{"compound": "hexagonal FeN3O3Br", "space_group": "#186", "method": "PBEsol", "calculated smallest valence-to-conduction band gap at the same k-point [eV]": 1.319}
{"compound": "LiSrSbS3", "space_group": "P21/c", "method": "r2SCAN", "Li phonon band center [cm-1]": 239, "Sr phonon band center [cm-1]": 110, "Sb phonon band center [cm-1]": 122, "S phonon band center [cm-1]": 206}
{"compound": "trigonal cesium antimony bromide", "space_group": "#164", "method": "AM05", "volume [Å^3/atom]": 39.8, "experiment": "volume 37.80 Å³/atom (diffraction)"}
{"compound": "amorphous La81Al14Hf5 oxynitride with 5% N", "method": "r²SCAN+rVV10", "remark": "a learned potential made the glass", "density (d) [g/cm3]": 6.098, "Young's modulus E [GPa]": 77.870, "average cation CN": 6.149, "avg. bond length [angstrom]": 2.392, "formation energy per atom (E_form) [eV atom⁻¹]": -3.508}
{"compound": "triclinic C10H14O4Pt", "space_group": "#2", "method": "rVV10", "calculated smallest valence-to-conduction band gap at the same k-point [eV]": 2.351}
{"compound": "trigonal SrZrPt2Zn2", "space_group": "#164", "method": "r2SCAN", "ρλ figure of merit along the worst transport axis [×10⁻¹⁶ Ω m²]": 33.2}
{"compound": "tetragonal YPd2O4", "space_group": "#88", "method": "r2SCAN", "ρλ figure of merit along the worst transport axis [×10⁻¹⁶ Ω m²]": 771}
{"compound": "delta-Cu7In3", "method": "r2SCAN", "ρλ figure of merit along the worst transport axis [×10⁻¹⁶ Ω m²]": 20.6}
{"compound": "cubic double perovskite Ba2CaMoO6", "method": "r²SCAN+rVV10", "incompressibility [GPa]": 128}
{"compound": "tetragonal Ti2NbRh2Al5", "space_group": "#127", "method": "r2SCAN", "volume [Å^3/atom]": 15.6}
{"compound": "rhombohedral Sc3CrO6", "space_group": "#148", "method": "HSE06", "remark": "the highest polar mode's", "zone-center transverse-optic mode frequency ω_TO [cm-1]": 643}
{"compound": "hexagonal LaIn2", "space_group": "#191", "system": "in the GdIn2 lattice", "method": "PBEsol", "density of states N(E) averaged over approximately E_F ± 0.2 eV [states/eV per atom]": 0.644, "Fermi-surface average of v_F [10⁵ m/s]": 4.555}
{"compound": "hexagonal Sc3Pd2CuAl3", "space_group": "#189", "method": "r2SCAN", "Al 3p PDOS per atom integrated over occupied states": 2.5, "occupied Al 3p band centre relative to E_F [eV]": -2.67}
{"compound": "La2Rh9B6", "space_group": "P6/mmm", "method": "r2SCAN", "mean imaginary dielectric constant ε₂ due to interband transitions at wavelengths of 800 to 2500 nm": 23}
{"compound": "amorphous Si0.7B0.3O1.85 on a monolayer WSe2 substrate", "method": "r2SCAN", "remark": "a learned potential made the glass; this method failed its lab check", "insulator density [g/cm3]": 2.131, "ion-clamped dielectric constant of the insulator": 2.112}
{"compound": "tetragonal VWMo", "space_group": "#107", "method": "r2SCAN", "energy of the highest-frequency phonon mode [meV]": 39}
{"compound": "monoclinic hafnium oxide", "space_group": "#14", "system": "at 6 GPa", "method": "r2SCAN", "volume [Å^3/atom]": 11.0, "experiment": "HfO2 (P21/c) at ambient pressure: volume 11.53 Å³/atom (diffraction)"}
{"compound": "triclinic C12H16N2O2S", "space_group": "#2", "method": "r²SCAN+rVV10", "average QTAIM charge of C [e]": 0.03, "average QTAIM charge of H [e]": 0.07, "average QTAIM charge of O [e]": -1.39, "average QTAIM charge of N [e]": -0.92, "average QTAIM charge of S [e]": 3.13}
{"compound": "triclinic RbCuInBr6", "space_group": "#1", "method": "r²SCAN+rVV10", "effective hole mass along a direction 8 degrees from the crystallographic b axis [m_e]": 5.2, "m_h* (19° from a*) [m_e]": 17, "m_h* (17° from c) [m_e]": 22}
{"compound": "orthorhombic Zn2PdO4", "space_group": "#74", "method": "HSE06+SOC", "Seebeck coefficient S (undoped, DOS scattering, 900 K) [uV/K]": -720}
{"compound": "SrCr5Se8", "space_group": "Cm", "method": "HSE06", "calculated band gap in one spin channel [eV]": 1.93}
{"compound": "Pb3Ga3Ge2SbO14", "space_group": "P321", "system": "electrons", "method": "HSE06+SOC", "S at carrier concentration 1e+18 cm⁻³ and T = 300 K [uV/K]": -416, "S at carrier concentration 1e+19 cm⁻³ and T = 300 K [uV/K]": -225, "S at carrier concentration 1e+20 cm⁻³ and T = 300 K [uV/K]": -75}
{"compound": "cubic Sr3Rh4Pb13", "space_group": "#223", "method": "r2SCAN", "density of states at the Fermi level [per eV per atom]": 0.46}
{"compound": "monoclinic AgCu2AlGeS5", "space_group": "#9", "method": "DD-RSH-CAM with spin-orbit coupling", "calculated E_g [eV]": 2.21}